K3Pb5ThF17 (Pm, No. 6), element: F / PET-MAD, harmonic, on a structure that the potential relaxed and DFT didn't / upper-to-lower edge frequency ratio of the lowest phonon band gap (machine-learning potential, 1 if no gap) 1.17 / ZPE (MLIP) 32.8 meV atom⁻¹ / vibrational contribution to the entropy at T = 298 K (ML potential) 905 J/(mol K) / F phonon band center (MLIP) 217 cm^-1 / mean force constant of F from a machine-learned potential 60 N/m
B2SeS2 (C2/c, No. 15) / PET-MAD, harmonic, on a structure that the potential relaxed and DFT didn't / upper-to-lower edge frequency ratio of the lowest phonon band gap (machine-learning potential, 1 if no gap) 1.24 / ZPE (MLIP) 75.2 meV atom⁻¹ / vibrational contribution to the entropy at T = 298 K (ML potential) 88.5 J/(mol K)
Ca2Nb2O7 (calcium pyroniobate) (Cc, No. 9) / a learned potential, harmonic, on a structure that the potential relaxed and DFT didn't / upper-to-lower edge frequency ratio of the lowest phonon band gap (machine-learning potential, 1 if no gap) 1.05 / ZPE (MLIP) 65.1 meV atom⁻¹ / vibrational contribution to the entropy at T = 298 K (ML potential) 219 J/(mol K) [experiment: Ca2Nb2O7 (P21): standard entropy = 212.4 J/(mol K) (298.15 K, relaxation calorimetry)]
Cu3Si (tricopper silicide) (I4/mmm, No. 139) / PET-MAD, harmonic, on a structure that the potential relaxed and DFT didn't / upper-to-lower edge frequency ratio of the lowest phonon band gap (machine-learning potential, 1 if no gap) 1 / ZPE (MLIP) 35.7 meV atom⁻¹ / vibrational contribution to the entropy at T = 298 K (ML potential) 118.0 J/(mol K)
Cs4FeMo3O12 (Cc, No. 9) / a learned potential, harmonic, on a structure that the potential relaxed and DFT didn't / upper-to-lower edge frequency ratio of the lowest phonon band gap (machine-learning potential, 1 if no gap) 1.2 / ZPE (MLIP) 57.1 meV atom⁻¹ / vibrational contribution to the entropy at T = 298 K (ML potential) 616 J/(mol K)
Ti2Ru2Si (P-3m1, No. 164) / PET-MAD, harmonic, on a structure that the potential relaxed and DFT didn't / upper-to-lower edge frequency ratio of the lowest phonon band gap (machine-learning potential, 1 if no gap) 1 / ZPE (MLIP) 43.1 meV atom⁻¹ / vibrational contribution to the entropy at T = 298 K (ML potential) 124.5 J/(mol K)
Zr3TiN5 (Cmcm) / PET-MAD, harmonic, on a structure that the potential relaxed and DFT didn't / upper-to-lower edge frequency ratio of the lowest phonon band gap (machine-learning potential, 1 if no gap) 1 / ZPE (MLIP) 67.8 meV atom⁻¹ / vibrational contribution to the entropy at T = 298 K (ML potential) 157.5 J/(mol K)
Ti6CuGa (P4/mmm, No. 123) / a learned potential, harmonic, on a structure that the potential relaxed and DFT didn't / upper-to-lower edge frequency ratio of the lowest phonon band gap (machine-learning potential, 1 if no gap) 1 / ZPE (MLIP) 34.9 meV atom⁻¹ / vibrational contribution to the entropy at T = 298 K (ML potential) 238.4 J/(mol K)